DFT results

We ran hybrid DFT (HSE06) on Ca₃AlAs₃ in Cmce and found that its calculated lowest direct bandgap is 1.62 eV and its calculated Eg^SOC is 1.55 eV.

When Ni₂Ge(BO₃)₂ in R3̄ is calculated with hybrid DFT (HSE06), the calculated lowest direct bandgap is 4.03 eV.

When SrTiO₃ in R3̄c is calculated with hybrid DFT (HSE06), the calculated lowest direct bandgap is 3.40 eV and the calculated Eg^SOC is 3.39 eV. Measurements on SrTiO3 (Pm-3m) find a smallest direct gap of 3.85 eV (spectroscopic ellipsometry at room temperature). Measurements on SrTiO3 (perovskite) find a band gap of 3.2 eV (n-type anode, band-gap light photon energy).

When LiBaAgGeS₄ in I4̄ is calculated with hybrid DFT (HSE06), the calculated lowest direct bandgap is 2.55 eV and the calculated Eg^SOC is 2.55 eV.

We ran hybrid DFT (HSE06) on C10H28Cl4P4Si in P-1 and found that its calculated lowest direct bandgap is 4.60 eV and its calculated Eg^SOC is 4.53 eV.

We ran hybrid DFT (HSE06) on CuFe₅O₈ in F4̄3m and found that its calculated lowest direct bandgap is 0.79 eV.

When LiTlSr2Br6 in R3 is calculated with r²SCAN+rVV10, the calculated lowest direct bandgap is 4.30 eV and the calculated Eg^SOC is 4.02 eV.

When CsTlAg₂Br₆ in R3 is calculated with hybrid DFT (HSE06), the calculated lowest direct bandgap is 1.13 eV, the calculated Eg^SOC is 1.04 eV and the calculated minimum vertical band gap in the presence of SOC is 1.10 eV.

When ZnGeO₃ ilmenite is calculated with GW (G0W0 from r²SCAN), the calculated lowest direct bandgap is 5.19 eV, the quasiparticle renormalization factor Z at the VBM is 0.79, the QP renormalization factor Z_CBM is 0.84, the calculated Eg^SOC is 4.97 eV and the calculated minimum vertical band gap in the presence of SOC is 5.19 eV.

When K₅U₂O₄F₉ in C2/c is calculated with hybrid DFT (HSE06), the calculated lowest direct bandgap is 5.16 eV, the calculated Eg^SOC is 4.74 eV and the calculated minimum vertical band gap in the presence of SOC is 4.74 eV.

We ran hybrid DFT (HSE06) on Mg₂CdTe₃ in P4₂/mmc and found that its calculated lowest direct bandgap is 2.41 eV and its calculated Eg^SOC is 2.27 eV.

We ran hybrid DFT (HSE06) on CaI4 in P-1 and found that its calculated lowest direct bandgap is 2.17 eV.

When CuCdPu₂O₈ in Cmmm is calculated with hybrid DFT (HSE06), the calculated lowest direct bandgap is 2.29 eV.

We ran hybrid DFT (HSE06) on Ag₃RuF₈ in C222 and found that its calculated lowest direct bandgap is 0.21 eV.

We ran r²SCAN+rVV10 on Na₃PrNd₂Te₆ in C2/m (remark: 4f levels left out) and found that its calculated lowest direct bandgap is 1.89 eV, its calculated Eg^SOC is 1.09 eV and its calculated minimum vertical band gap in the presence of SOC is 1.76 eV.

We ran hybrid DFT (HSE06) on C₁₅H₈ClFO₂ in P1̄ and found that its calculated lowest direct bandgap is 3.77 eV and its calculated Eg^SOC is 3.66 eV.

We ran hybrid DFT (HSE06) on Ag₂CdSBr₂ in Cmc2₁ and found that its calculated lowest direct bandgap is 2.26 eV and its calculated Eg^SOC is 2.16 eV.

When TlMnNpSe₃ in P2₁/m is calculated with hybrid DFT (HSE06), the calculated lowest direct bandgap is 1.77 eV.

When Na3Li2IO6 in C2/m is calculated with hybrid DFT (HSE06), the calculated lowest direct bandgap is 4.39 eV, the calculated Eg^SOC is 4.23 eV and the calculated minimum vertical band gap in the presence of SOC is 4.40 eV.

We ran hybrid DFT (HSE06) on K₂SrTc₂O₅F₂ in P4/nmm and found that its calculated lowest direct bandgap is 2.36 eV.

When BeCN₂ in Pna2₁ is calculated with HSEsol, the calculated lowest direct bandgap is 7.08 eV, the crystal density is 3.40 g/cm^3 and the energy above the lowest-energy combination of other phases is 60 meV per atom.

We ran r²SCANh on Cd₂Au₂O₇ in Fd3̄m and found that its calculated lowest direct bandgap is 1.13 eV, its crystal density is 9.18 g/cm^3 and its energy above the lowest-energy combination of other phases is 188 meV per atom.

When CaBiVO₅ in P1̄ is calculated with hybrid DFT (HSE06), the calculated lowest direct bandgap is 4.07 eV, the calculated Eg^SOC is 3.90 eV and the calculated minimum vertical band gap in the presence of SOC is 3.94 eV.

We ran hybrid DFT (HSE06) on Ca₅P₈ in C2/m and found that its calculated lowest direct bandgap is 1.91 eV.